formula; symmetry; theory; calculated band gap [eV]; experiment
Ag2CdSiS4; Pmn21; HSE06; 2.2; band gap 2.56 eV (powder, diffuse reflectance)
RbNa2CrF8; P-1; HSE06; 3.4; -
bismuth oxysulfide (Bi2O2S); I4/mmm; r2SCAN+rVV10; 1.2; -
calcium oxide (CaO); Pm-3m; GW (G₀W₀@r2SCAN); 5.5; CaO (Fm-3m): band gap 6.9 eV (direct, optical)
Rb3AsSe4; Pnma; HSE06; 2.3; -
NaLi2Bi3S6; C2/m; HSE06; 2.1; -
beta-NaCaAlF6; -; HSE06; 9.6; -
Cs2Li4AsSb; Pmm2; WC; 0.7; -
Rb2LiRhBr6; P-3m1; HSE06; 2.8; -
MgVO2; R-3m; HSE06; 3.2; -
NbOsSb; F-43m; HSE06; 0.9; -
Hf2PdNi3Al2; P-4m2; r2SCAN+rVV10; 0.0; -